compound & symmetry & method & remark & result & measured \\
\hline
SrPtO₃ & Cmcm & r2SCAN+D3(BJ)-ATM & - & average volume per atom 12.4 A^3/atom & - \\
wurtzite GaP & P63mc & PBEsol+D3 & - & calculated energy gap 1.33 eV & GaP (P63mc): band gap = 2.19 eV (nanostructure, film, 10 K, photoluminescence excitation) \\
Mg₂In₈Bi & P4/mmm & r2SCAN & - & average net Bader charge per Mg atom 1.43 e; average net Bader charge per In atom -0.33 e; average net Bader charge per Bi atom -0.20 e & - \\
a-SiO₂/largely crystalline HfO₂ with a layer of (Al,Te)Ox, Al:Te = 75:25 & - & r2SCAN with HSE06's opening & a learned potential made the glass & calculated band gap Eg of the slab 4.580 eV & - \\